DFT results

## Cu2ZnGeS3Te (Aem2)
PET-OMat-S (machine-learned potential) results
shear modulus (Hill average): 27.48 GPa
Young's modulus (Hill average): 72.07 GPa
highest zone-centre vibration of the computed cell: 337.2 cm⁻¹
energy relative to the Cm order: 2.432 meV/atom
Poisson's ratio (Hill average): 0.311
longitudinal speed of sound in a polycrystal: 4.560 km/s

## GdRhTe (F-43m)
HSE06 results
calculated least direct gap: 1.07 eV

## Fe5Sn (C2/m)
r2SCAN results
field gradient Vzz (Sn): -2.23 ×10²¹ V/m²
field gradient's asymmetry (Sn): 0.29

## Hg4TeSeS2 (I-42m)
r²SCAN+rVV10 results
permittivity at 633 nm (ε1): 10
permittivity at 633 nm (ε2): 6.1

## HfNi4Pt (F-43m)
SevenNet-l3i5 (machine-learned potential) results
longitudinal speed of sound in a polycrystal: 4.709 km/s
transverse speed of sound in a polycrystal: 2.282 km/s
elastic Debye temperature: 326.3 K

## LiYbPd2Sn4 (Amm2)
r2SCAN results
colour CIELAB (L*): 78
colour CIELAB (a*): -2
colour CIELAB (b*): 2
colour CIELAB (C*): 2

## NaZr2TiF11 (C2/m)
r²SCAN+U results
quadrupole coupling size (Zr): 30.7 MHz
highest NQR line (Zr): 8.75 MHz
field gradient Vzz (Ti): -5.70 ×10²¹ V/m²
field gradient's asymmetry (Ti): 0.06
quadrupole coupling size (Ti): 34.1 MHz
highest NQR line (Ti): 7.30 MHz

## MoAs2 (P63/mmc)
RPA@r²SCAN results
energy of formation: -0.17 eV per atom

## Nd2O2Te (I4/mmm), positive charge carriers (holes)
r²SCAN with spin–orbit coupling results
Seebeck coefficient at 900 K (doping 1e+18 per cm³): 762 μV/K
Seebeck coefficient at 900 K (doping 1e+19 per cm³): 564 μV/K
Seebeck coefficient at 900 K (doping 1e+20 per cm³): 366 μV/K
Seebeck coefficient at 900 K (doping 1e+21 per cm³): 171 μV/K

## Cd2SnSiP4 (I-4), Al_{Sn}, in the growth limit that most favours this defect
r²SCAN with HSE06 band edges results
formation energy with Fermi level in mid gap: 0.12 eV

## D019 Fe3Ge (P63/mmc), -1.2% biaxial strain in the (0001) plane
LDA+SOC results
density of states within about 0.2 eV of the Fermi level: 1.204 states/eV per atom
largest spin moment on one atom: 1.770 μB
largest orbital moment on one atom, in size: 0.049 μB
observed: unstrained Fe3Ge (hexagonal kagome, Mn3Sn type, P63/mmc): ordered moment = 2 μB (for Fe)

## Be2Sn2As3P (C2), 300 K
r2SCAN results
lattice thermal conductivity: 24 W/(m K)
isotopically pure lattice thermal conductivity: 26 W/(m K)
lattice thermal conductivity in 100 nm grains: 7.2 W/(m K)
lattice thermal diffusivity: 15 mm²/s
isochoric heat capacity: 1.65 MJ/(m³ K)
heat capacity weighted anharmonic linewidth percent of frequency: 0.41

## Na2Cu2PoO6 (C2/m)
r2SCAN results
calculated band gap: 0.92 eV

## KAg2UCl8 (P-1)
r²SCAN+U results
energy of formation: -1.48 eV per atom

## Ba2CoAuN (P4/mmm), at 1.5 GPa
SOGGA results
density of states within about 0.2 eV of the Fermi level: 0.436 states/eV per atom

## BaNpS3 (Pnma)
HSE06 results
calculated least direct gap: 2.11 eV

## Na14Mn2O9 (P-3)
r²SCAN+U results
mean electron mass: 0.34 electron masses

## a-SmTaO4 on top of 4H-SiC
r²SCAN with hybrid band edges results
remark: a learned potential made the glass; this method failed a lab check: barrier for electrons; 4f levels left out
electron barrier: 0.351 eV

## Y4Ga12Ge (Im-3m)
r2SCAN results
interband ε2 (3 eV): 15
interband ε2 (5 eV): 6.7

## Ga2Ti7O6 (C2/m), dilute Cu solute
r2SCAN results
remark: it replaces Ga
heat of solution at saturation: 0.46 eV
change of volume: -1.6 Å³ per solute atom

## Ti2CGe (R-3m), neutral C_{i}, 28 atoms per supercell, pure elements as reference
PBEsol results
defect formation energy: 1.58 eV

## Ca2ZrIr4Ga3 (P-4m2)
r2SCAN results
reflectance (450 nm): 43 %
reflectance (550 nm): 50 %
reflectance (633 nm): 53 %
reflectance (650 nm): 53 %

## Dy2S2ICl (Pmm2)
r²SCAN+rVV10 results
hole density of states mass: 1.5 m_e
effective density of valence states at 300 K: 4.5e+19 per cm³
distance to the next valence band: 0.09 eV

## orthorhombic BaGe2
r²SCAN+rVV10 results
shear modulus: 21 GPa
Young's modulus: 53 GPa

## Sc3NiZn2 (P4/mmm)
r2SCAN results
resistivity at 300 K: 27.0 μΩ cm

## double perovskite MgLa2IrO6, (010)-oriented surface, 11.2 Å thick
r2SCAN results
surface energy: 1.47 J/m²

## In4AlP3SbAs (Cm), P1 order with 67% unlike pairs
r2SCAN results
energy of formation: -0.36 eV per atom

## Ho3Ni6Si2 (Im-3m)
r2SCAN results
electrons outside the atoms per formula unit: 0.17

## CoGaZr amorphous alloy (atomic ratio Co:Ga:Zr = 61:20:19)
r2SCAN results
remark: a learned potential made the glass
density: 8.17 g/cm³

## Al4SiO8 (C2/m), O vacancy, site 4i at 0.36 0 0.54
r²SCAN with HSE06 band edges results
remark: further charges may be stable
zero phonon line (hole capture at charge 0): 3.35 eV
relaxation energy (hole capture at charge 0): 1.63 eV
mean phonon energy (hole capture at charge 0): 69 meV
classical barrier to nonradiative capture (hole capture at charge 0): 0.45 eV
emission peak if radiative (hole capture at charge 0): 1.71 eV
emission width at 300 K (hole capture at charge 0): 0.85 eV

## C7H7BrO (P21)
r²SCAN+rVV10 results
hole mass (along b): 1.1 m_e
hole mass (normal to the bc plane): 10 m_e

## CuCd2V2O8 (P-1)
r2SCAN results
electron mass (at 6° from a): 4.2 m_e
electron mass (at 14° from [1−1−1]): 29 m_e